Values from experiment

composition & method & cell volume V \\
\hline
CaCO3 (Pnma, 20 atoms per cell, diffraction) & experiment & 227.3 Å³, or 11.36 Å³ per atom \\
KCl (cubic, Fm-3m, 8 atoms per cell) & experiment & 249.2 Å³, or 31.15 Å³ per atom \\